| Compound | Symmetry | measured | Method | Bulk modulus (Reuss bound) at 300 K calculated with r²SCAN [GPa] |
|---|---|---|---|---|
| ZnV2O6 (zinc metavanadate) | P-1 | ZnV2O6 (monoclinic ambient phase, C2/m): bulk modulus = 129 GPa (300 K, high-pressure synchrotron powder XRD) | r2SCAN, Reuss's bound at 300 K | 78.2 |
| Ag3SO4 | Fm-3m | - | r2SCAN+D4, Reuss's bound at 300 K | 71 |